Calculated properties

Task: estimate the r2SCAN result for Ba2Ca2Mn3O9 [P3].
Answer: largest atomic moment 3.96 μB, magnetisation 0.00 T and lead of parallel spins over the best other order -135 meV per magnetic atom

Task: estimate the PBE result for FeGeMg [P4/nmm].
Answer: largest atomic moment 1.58 μB, magnetisation 0.00 T, size of the spin polarisation at Fermi level 0.0 % and lead of parallel spins over the best other order -24 meV per magnetic atom

Q: What does r2SCAN give for AlMnNi6 [Fm-3m]?
A: The largest atomic moment is 3.48 μB, the magnetisation is 0.82 T and the size of the spin polarisation at Fermi level is 22 %.
In the lab, Mn0.5Al0.5Ni3 (alloy, Pm-3m) shows a saturation moment per atom of 0.465 μB (Spontaneous magnetisation extrapolated to 0 K).

Task: estimate the r2SCAN result for Mn2O6SrY [Pmc21].
Answer: largest atomic moment 2.97 μB, magnetisation 0.74 T, size of the spin polarisation at Fermi level 100 % and lead of parallel spins over the best other order 29 meV per magnetic atom

Q: What does r2SCAN give for GdCo3 [C2/m]?
A: The largest atomic moment is 7.35 μB, the magnetisation is 0.60 T, the size of the spin polarisation at Fermi level is 52 % and the lead of parallel spins over the best other order is -85 meV per magnetic atom.
Measurements on GdCo3 (phase not stated) find a saturation moment per atom of 0.55 μB (4.2 K, crystalline compound).

Q: What does PBE give for CuLi2O4 [C2/m]?
A: The largest atomic moment is 0.35 μB, the magnetisation is 0.17 T, the size of the spin polarisation at Fermi level is 94 % and the lead of parallel spins over the best other order is 1 meV per magnetic atom.

Task: estimate the r2SCAN result for CsNi2Se2 [Cmmm].
Answer: largest atomic moment 0.95 μB, magnetisation 0.00 T, size of the spin polarisation at Fermi level 0.0 % and lead of parallel spins over the best other order -19 meV per magnetic atom

Task: estimate the r²SCAN+rVV10 result for I6K2Re [Fm-3m].
Answer: largest atomic moment 2.10 μB, magnetisation 0.00 T and lead of parallel spins over the best other order -25 meV per magnetic atom

Task: estimate the r²SCAN+U result for F12K4Mn3 [Cmmm].
Answer: largest atomic moment 4.17 μB and magnetisation 0.00 T

Q: What does r²SCAN+U give for CdMn4O5 [I-4]?
A: The largest atomic moment is 4.02 μB, the magnetisation is 0.00 T and the lead of parallel spins over the best other order is -120 meV per magnetic atom.

Q: What does r²SCAN+rVV10 give for FeAlO2(OH)2 [Fdd2]?
A: The largest atomic moment is 3.80 μB, the magnetisation is 0.00 T and the lead of parallel spins over the best other order is -203 meV per magnetic atom.

Q: What does r2SCAN give for ScMn6Ge6 [Immm]?
A: The largest atomic moment is 2.42 μB, the magnetisation is 0.82 T, the size of the spin polarisation at Fermi level is 14 % and the lead of parallel spins over the best other order is 27.1 meV per magnetic atom.
Experimentally, ScMn6Ge6 (P6/mmm) has an ordered moment of 2.12 μB (for Mn, 1.5 K, neutron powder diffraction).

Q: What does r2SCAN give for Al2CoO4 spinel?
A: The largest atomic moment is 2.43 μB, the magnetisation is 0.00 T and the lead of parallel spins over the best other order is -17 meV per magnetic atom.
As measured, Al2CoO4 (Fd-3m) has an ordered moment of 2.4 μB (spinel, powder, for Co, 1.6 K, zero-field 59Co NMR with measured hyperfine coupling).

Q: What does r²SCAN+U give for Ba2MnSiO6 [P21]?
A: The largest atomic moment is 2.53 μB, the magnetisation is 0.00 T and the lead of parallel spins over the best other order is -122 meV per magnetic atom.

Task: estimate the r2SCAN result for MnO4Os [Cmmm].
Answer: largest atomic moment 2.77 μB, magnetisation 0.26 T, size of the spin polarisation at Fermi level 46 % and lead of parallel spins over the best other order 42 meV per magnetic atom

Q: What does r2SCAN give for AgGdLaSbTe2 [Cmcm]?
A: The largest atomic moment is 7.03 μB, the magnetisation is 0.00 T and the lead of parallel spins over the best other order is -1 meV per magnetic atom.